Computed values

At the evGW0@PBEsol level, KSnP [R3m] shows a computed direct band gap of 1.500 eV.
According to HSE06 hybrid DFT, CaCu3InS4 [Ama2] has a computed direct band gap of 2.026 eV and a median optical transition energy E_med of 6.023 eV.
At the PBE0 level, Pb2Zn2SeTe3 [P3m1] shows a computed direct band gap of 2.518 eV.
At the GFN1-xTB (tight binding) level, ordered Ge0.125Si0.875 [P3m1] (-0.5% equibiaxial strain in (10-10)) shows a computed direct band gap of 0.876 eV.
According to HSE06 hybrid DFT, Sr6AsP2At3 [C2/m] (-1% strain applied along the [100] axis) has a computed direct band gap of 2.217 eV.
According to r²SCAN+D3(BJ), S [Pnnm] (+2.4% equibiaxial strain in (010)) has a computed direct band gap of 2.540 eV.
According to HSE06 hybrid DFT, cubic BP (+1% strain applied along the [110] axis) has a computed direct band gap of 4.211 eV. In experiments on BP (F-43m), the smallest direct gap is 4.25 eV (film, photo- and electroreflectance).
At the DFT (PBEsol) level, Ba2GeO4 [I4/mmm] (-1% strain applied along the [001] axis) shows a computed direct band gap of 3.027 eV.